Simulation summary

compound	symmetry	system	functional	remark	result	observed
Ca5Si2N6	C2/m	(11-3) surface	r2SCAN	-	surface energy 1.17 J/m2	-
Sc₂HfLi	P4/mmm, No. 123	-	MACE-MPA-0 (machine-learned potential)	-	bulk modulus 40 GPa	-
BaMg₂ZnGa	I4mm, No. 107	-	PET-MAD-S 1.6 (machine-learned potential)	-	lowest optical phonon at the zone centre (negative if imaginary) 79.12 cm⁻¹	-
CsPdHCl₆	P1̄, No. 2	-	r2SCAN+rVV10	-	quadrupole coupling size (H) 0.036 MHz; highest NQR line (H) 0.030 MHz	-
MgScNi	Cmcm, No. 63	-	PBEsol	-	bulk modulus 61 GPa	-
ordered Sc₀.₅In₀.₂₅Ga₀.₂₅N	Pm, No. 6	-	SevenNet-l3i5 (machine-learned potential)	-	lowest optical phonon at the zone centre (negative if imaginary) 102.0 cm⁻¹	-
GeMoO₂	R3̄m, No. 166	-	r2SCAN	-	net moment 0.00 μB/atom	-
Ti₃AlN₂ MAX phase	-	-	SevenNet-l3i5 (machine-learned potential)	-	elastic constant C44 88.48 GPa; Poisson's ratio (Hill average) 0.284; longitudinal speed of sound in a polycrystal 8.409 km/s; transverse speed of sound in a polycrystal 4.615 km/s; elastic Debye temperature 669.3 K	-
skutterudite RhSb₃	-	-	rev-vdW-DF2	-	elastic constant C33 178 GPa; elastic constant C44 45.9 GPa; elastic constant C66 45.9 GPa	-
Li₃IrF₇	Cm, No. 8	-	r2SCAN	-	effective density of valence states at 300 K 7.8e+20 per cm³; distance to the next valence band of its spin 0.04 eV; distance to the valence top of the other spin 0.31 eV	-
C₁₅H₉NO₃	P1̄, No. 2	-	r2SCAN+rVV10	-	electron density of states mass 5.7 m_e; effective density of conduction states at 300 K 3.4e+20 per cm³; distance to the next conduction band 0.05 eV; hole mass 2.8 m_e; hole density of states mass 3.6 m_e; effective density of valence states at 300 K 1.7e+20 per cm³	-
Al₂NiSi	P6₃/mmc, No. 194	keeping the Mg₂NiSi lattice	r2SCAN+rVV10	-	density of states within about 0.2 eV of the Fermi level 0.636 states/eV per atom	-
MnGeN2	I-42d	-	HSE06	-	computed band gap 2.66 eV	MnGeN2 (Pna21): band gap 2.5 eV (powder, diffuse reflectance)
In4AlN5	Imm2	+1.2% uniaxial strain along [010]	HSE06	-	computed band gap 1.07 eV	-
PbNiMo₂O₈	P3̄m1, No. 164	-	r2SCAN+U	-	site moments (Ni) 1.72 μB	-
FeB₂	Pnma, No. 62	-	r2SCAN	-	volume 7.1 Å³/atom	FeB2 (P6/mmm): volume 8.12 Å³/atom (diffraction)
Nb₃CrMn₂	P4/mmm, No. 123	-	r2SCAN	-	net moment 0.13 μB/atom	-
Ta3TeI7	P63mc	-	HSE06	-	computed band gap 1.21 eV	-
ZrRuPdGa	F-43m	-	HSE06	-	computed band gap 0.00 eV	-
CuGaOS	P2₁/c, No. 14	-	r2SCAN	has imaginary modes	electronic permittivity 6.23; refractive index 2.50; birefringence 0.106; reflectance below the gap 0.183; electronic polarisability 10.2 Å³ per formula unit; highest polar longitudinal frequency 696 cm-1	-
rock-salt PbSe	Fm3̄m, No. 225	-	r2SCAN+rVV10	-	bulk modulus 55 GPa	bulk modulus 54 GPa (clausthalite)
MnSiO₃	R3̄, No. 148	keeping the MnGeO₃ lattice	HSE06	-	lowest optical phonon at the zone centre (negative if imaginary) 139.6 cm⁻¹	-
a-SiTiNbOx (Si:Ti:Nb = 61:30:9)	-	-	r2SCAN+rVV10	a learned potential made the glass	harmonic heat capacity (100 K) 0.258 J/(g K); harmonic heat capacity (150 K) 0.394 J/(g K); harmonic heat capacity (200 K) 0.506 J/(g K); harmonic heat capacity (250 K) 0.597 J/(g K); harmonic heat capacity (300 K) 0.671 J/(g K); harmonic heat capacity (400 K) 0.781 J/(g K)	-
cubic perovskite SrSiO₃	-	oxygen self-interstitial (Oᵢ)	r2SCAN with HSE06 band edges	-	emission width at 300 K (hole capture at charge -2) 0.92 eV	-